{"formula": "orthorhombic WB", "xc": "DFT-r2SCAN", "elastic shear modulus [GPa]": 207, "modulus of elasticity in tension [GPa]": 521, "experimental value": "Young's modulus = 608 GPa (β, orthorhombic Bf CrB-type)"}
{"formula": "MoAlB MAB phase", "xc": "DFT (LDA)", "absorption length at 30.4 nm (TDDFT) [nm]": 13.3, "absorption length at 58.4 nm (TDDFT) [nm]": 11.7, "TD-DFT reflectivity R at λ = 30.4 nm [%]": 1.12, "TD-DFT reflectivity R at λ = 58.4 nm [%]": 22.4}
{"formula": "Li2PdO2", "sg": "Immm", "case": "uniaxially strained by -1.5% along [010]", "xc": "DFT-PBE", "average volume per atom [Å^3/atom]": 10.7, "experimental value": "unstrained Li2PdO2 (Immm): volume = 10.41 Å³/atom (diffraction)"}
{"formula": "RuPtAgGa", "sg": "F-43m", "xc": "rVV10", "frequency of the lowest Γ-point optical mode (negative values denote imaginary frequencies) [cm⁻¹]": 118.2}
{"formula": "VO", "sg": "Cmcm", "xc": "r2SCAN+U+rVV10", "maximum on-site magnetic moment [Bohr magnetons]": 2.10, "saturation magnetic polarisation Js [T]": 0.00, "energy of the lowest non-ferromagnetic order relative to the ferromagnetic state [meV per magnetic atom]": -528}
{"formula": "Ta2O3F4", "sg": "P4/m", "xc": "DFT-HSE06", "optical dielectric constant": 2.57, "lowest zone-center optical phonon frequency [cm⁻¹]": 38, "highest Γ-point phonon frequency including LO–TO splitting [cm⁻¹]": 1026}
{"formula": "Rb2Pt3Te4", "sg": "Fmmm", "xc": "r2SCAN+rVV10", "ΔEf [eV per atom]": -0.67}
{"formula": "Pd2CuGe", "sg": "Fm-3m", "xc": "DFT-r2SCAN", "ΔEf [eV per atom]": -0.30}
{"formula": "ZrTa3P4", "sg": "P-6m2", "xc": "DFT-r2SCAN", "net magnetization [μB/atom]": 0.00}
{"formula": "ZnBe2N2", "sg": "P-3m1", "xc": "DFT-r2SCAN", "crystallographic density Dx [g/cm³]": 4.83, "ΔE vs. competing phases [meV per atom]": 89, "cohesive energy [eV per atom]": 4.46}
{"formula": "Mn5B3", "sg": "I4/mcm", "xc": "DFT-PBE", "crystallographic density Dx [g/cm³]": 7.14, "ΔE vs. competing phases [meV per atom]": 40, "cohesive energy [eV per atom]": 5.16, "DOS at the Fermi level [per eV per atom]": 0.68}
{"formula": "GaIrS3", "sg": "Cmc21", "xc": "r2SCAN+rVV10", "crystallographic density Dx [g/cm³]": 6.38, "ΔE vs. competing phases [meV per atom]": 13, "cohesive energy [eV per atom]": 4.63}
{"formula": "BaAu2Se2", "sg": "C2", "xc": "r2SCAN+rVV10", "crystallographic density Dx [g/cm³]": 8.05, "cohesive energy [eV per atom]": 3.97}
{"formula": "Pb2CoTeO6", "sg": "P21/c", "xc": "PBE+U", "ΔEf [eV per atom]": -1.48}
{"formula": "Li–O complex in Al6Ga30N36", "xc": "HSE06 with charge correction, and PBE+U band edges corrected to HSE06", "defect energy level relative to the valence band maximum [eV]": 1.067, "Eem [eV]": 1.98}
{"formula": "SrCu2Ga2", "sg": "I4/mmm", "xc": "DFT-r2SCAN", "average volume per atom [Å^3/atom]": 18.8}
{"formula": "Ca3La2Zn5Se4", "sg": "R-3m", "xc": "DFT-r2SCAN", "ΔEf [eV per atom]": -1.44}
{"formula": "Ag9Cu8Ga21O36", "sg": "P-3m1", "case": "wavelength: 950, thickness: 10", "xc": "DFT-PBEsol", "a*": 7, "b* (yellowness/blueness)": -21, "C* (CIE L*C*h)": 22, "solar absorptance αs (flat surface) [%]": 61, "visible light transmittance of a film 10 nm thick [%]": 92, "hyperbolic bandwidth [eV]": 0.60}
{"formula": "Fe9Co16Al7", "sg": "Fm-3m", "xc": "DFT-r2SCAN", "crystallographic density Dx [g/cm³]": 7.47, "ΔE vs. competing phases [meV per atom]": -2, "cohesive energy [eV per atom]": 4.84, "DOS at the Fermi level [per eV per atom]": 0.17}
{"formula": "CuSe2Cl", "sg": "P21/c", "xc": "r2SCAN+rVV10", "net magnetization [μB/atom]": 0.00}
{"formula": "PbS", "sg": "Pnma", "xc": "r2SCAN+rVV10", "average volume per atom [Å^3/atom]": 26.1, "experimental value": "PbS (Fm-3m): volume = 26.15 Å³/atom (diffraction)"}
{"formula": "Li3Ni2RuO6", "sg": "C2/m", "xc": "DFT-r2SCAN", "average volume per atom [Å^3/atom]": 8.9}
{"formula": "MgTiF6", "sg": "R-3", "xc": "DFT-r2SCAN", "net magnetization [μB/atom]": 0.00}
{"formula": "MoOClF", "sg": "Immm", "xc": "r2SCAN+rVV10", "smallest principal plasma frequency ħω_p [eV]": 0.22, "solar absorptance αs (flat surface) [%]": 60, "negative of the ratio of the real to the imaginary part of the permittivity at 633 nm": 0.17, "633 nm reflectivity [%]": 43}